Laboratory data

## Cu2ZnGeSe4 (I-4, Z = 2)
Lab-measured results
volume of the conventional unit cell: 347.1 Å³

## SiAg2O3 (P212121, 24 atoms per cell, diffraction)
Lab-measured results
volume of the conventional unit cell: 320.5 Å³